DFT results

## tetragonal GdGaSn$_2$ (112) in P4/mmm, No. 123
r²SCAN results
surface energy: 0.7 J/m²

## C15 CaAl$_2$
HSEsol results
volume: 21 Å³ per atom
measured: volume = 21.49 Å³/atom (diffraction)

## LuPa3N4 in P4/nmm, (110) surface
GGA-PBEsol results
surface energy: 1.8 J/m²

## orthorhombic Rb$_2$NiBr$_2$Cl$_2$ in Cmmm, No. 65
r²SCAN+U+rVV10 results
energy above hull: 147 meV/atom
density: 3.23 g/cm³